Computed values

compound & space group & system & theory & remark & result & observed \\
\hline
KSi2P3 & C2/c & P vacancy, site 8f at 0.15 0.32 0.82 & r2SCAN with HSE06 band edges & - & zero phonon line (electron capture at charge +1) 0.94 eV; relaxation energy (electron capture at charge +1) 0.35 eV; mean phonon energy (electron capture at charge +1) 30 meV; lower bound on the Huang Rhys factor (electron capture at charge +1) 11.6; classical barrier to nonradiative capture (electron capture at charge +1) 0.25 eV; emission peak if radiative (electron capture at charge +1) 0.59 eV & - \\
RuPdMnO₆ & C2/c, no. 15 & - & r2SCAN+U & - & mean electron mass 1.80 electron masses & - \\
inverse Heusler Mn2CoGe & F-43m & +3.6% uniaxial strain along [110] & r2SCAN meta-GGA & - & net moment 1.8 μB per atom & unstrained Mn2CoGe (F-43m): saturation moment per atom = 0.7475 μB (polycrystal, 5 K, SQUID) \\
YbGdS₃ & Cmcm, no. 63 & - & r2SCAN meta-GGA & - & sizes of spin moments (with spin-orbit coupling, Gd) 6.94 μB; sizes of spin moments (with spin-orbit coupling, Yb) 0.64 μB & - \\
IrRuBaO₆ & P312, no. 149 & - & r2SCAN meta-GGA & - & Neel temperature 336 K; mean field temperature 601 K; Curie Weiss temperature -329 K; magnon bandwidth 281 meV; fastest magnon speed 25 km/s; slowest magnon speed 4.4 km/s & - \\
InAl4P5 & I-4 & - & r2SCAN meta-GGA & - & energy of formation -0.7 eV per atom & - \\
WCaON₂ & P1, no. 1 & - & r2SCAN meta-GGA & - & electron mass (at 7° from [110]) 1.2 m_e; electron mass (at 12° from [1−10]) 1.9 m_e; electron mass (at 10° from the normal to the ab plane) 8.9 m_e & - \\
W2As3 & P21/m & - & r2SCAN meta-GGA & - & reflectance (450 nm) 45 %; reflectance (550 nm) 45 %; reflectance (633 nm) 46 %; reflectance (650 nm) 46 % & - \\
amorphous In–Ga–Zn–O (19.4 at.% In, 15.3 at.% Ga, 6.6 at.% Zn and 58.7 at.% O) & - & - & r2SCAN+rVV10 & a learned potential made the glass & Cahill-Pohl minimum thermal conductivity at 300 K 0.91 W/(m K); Cahill-Pohl minimum thermal conductivity at high temperature 1.0 W/(m K); longitudinal speed of sound 4.92 km/s; transverse speed of sound 2.50 km/s & - \\
film of MAX-phase Ti₂GaN(0001) on orthorhombic Pd₃S(111) & - & - & r2SCAN+rVV10 & - & work of separation 4.67 J/m²; shortest distance across 2.44 Å; contact potential 0.18 eV & - \\
SiSe2 & P6322 & - & MACE-MPA-0 (machine-learned potential) & - & volume 35 Å³ per atom & SiSe2 (Ibam): volume = 28.25 Å³/atom (diffraction) \\
PdGeAs₂ & Pmc2₁, no. 26 & - & r2SCAN+rVV10 & - & density 7.02 g/cm³; energy above competing phases 24 meV/atom; cohesive energy 3.90 eV/atom; states at Fermi level 0.20 per eV per atom & - \\
Pt₂NiGe₃ & C2/m, no. 12 & - & r2SCAN meta-GGA & - & colour CIELAB (L*) 80; colour CIELAB (a*) 0.00; colour CIELAB (b*) 2; colour CIELAB (C*) 2 & - \\
PtAsBr & P4₂/mmc, no. 131 & - & r2SCAN+rVV10 & - & volume 24 Å³ per atom & - \\
substitutional Ti on the Ni site at the NiGe(101)/Ge(111) interface & - & at a coverage of 1.79 × 10¹⁴ atoms cm⁻² & r2SCAN meta-GGA & an idealized interface; this method failed its lab check & segregation energy (from the interior of NiGe) -0.70 eV & - \\
CaMgSi2O6 & C2/c & (110) surface, ending in O over Ca, from the bulk band edges & r2SCAN meta-GGA & - & surface ionization energy 7.6 eV & - \\
C₈H₁₄S₄ & P-1, no. 2 & - & r2SCAN+rVV10 & - & energy above hull 91 meV/atom; cohesive energy 4.19 eV/atom; density 1.53 g/cm³ & - \\
GaTa₄Si & I422, no. 97 & (332) slab & r2SCAN meta-GGA & - & work function 4.4 eV & - \\
CuIrSrGe₂ & I-4m2, no. 119 & - & r2SCAN meta-GGA & - & states at Fermi level with spin-orbit coupling 0.44 per eV per atom & - \\
SnGe₄SiN₈ & F-43m, no. 216 & neutral O in an interstitial position, supercell of 28 atoms & r2SCAN meta-GGA & - & largest shift of a host atom 0.473 Å & - \\
CdMgGe₂P₄ & I-4, no. 82 & - & r2SCAN meta-GGA & - & hole Frohlich coupling 0.226; hole polaron binding 9.9 meV; mean longitudinal polar phonon 44 meV & - \\
Al₇Zn₂La₃ & R-3m, no. 166 & - & r2SCAN meta-GGA & - & resistivity times mean free path along worst axis 32.6 ×10⁻¹⁶ Ω m² & - \\
MnGeO₄ & Cmmm, no. 65 & - & r2SCAN, at 300 K with vibrations & - & volume at 300 K with vibrations by r2SCAN 9.36 Å³ per atom & - \\
BaMnP₂O₈ & P-3, no. 147 & - & r2SCAN + spin-orbit coupling & - & spin magnetisation 0.23 T & - \\
AlCuNi₂ & Pmmn, no. 59 & - & PET-OMat-S (machine-learned potential) & - & lowest optical phonon at the zone centre (negative if imaginary) 102.8 cm⁻¹ & - \\
ZrY₃K₃Se₈ & R-3m, no. 166 & - & r2SCAN+rVV10 & - & mean Bader charge (K) 0.81 e; mean Bader charge (Y) 1.97 e; mean Bader charge (Zr) 2.10 e; mean Bader charge (Se) -1.30 e & - \\
BaTe3S6 & Cmc21 & - & r2SCAN+rVV10 & - & volume 27 Å³ per atom & - \\
Mg2ZrCo & P4mm & - & r2SCAN meta-GGA & - & volume 19 Å³ per atom & - \\
VSiF₆ & R-3, no. 148 & (11-20) slab, F-terminated, with F and F beneath & r2SCAN+U & - & filled surface states above valence top 0.28 eV; empty surface states below conduction bottom 1.67 eV; tensile surface stress averaged over directions 0.4 N/m & - \\
In₀.₃₁₂₅Ga₀.₆₈₇₅As₀.₀₆₂₅P₀.₉₃₇₅–AlAs heterointerface, strained to AlAs (001) & - & - & HSE06 + spin-orbit coupling & - & electron barrier from the first layer into the second -0.066 eV; hole barrier from the first layer into the second 0.194 eV; calculated first layer's gap 1.864 eV; calculated second layer's gap 1.992 eV & - \\
CrAlLa₃Se₇ & P1, no. 1 & - & r2SCAN+rVV10 & - & calculated least direct gap 0.56 eV & - \\
2H-molybdenum(IV) selenide & - & evaluated at temperature T = 600 K & r2SCAN+rVV10 & - & lattice thermal conductivity (a) 24 W/(m K); lattice thermal conductivity (b) 24 W/(m K); lattice thermal conductivity (c) 0.83 W/(m K) & - \\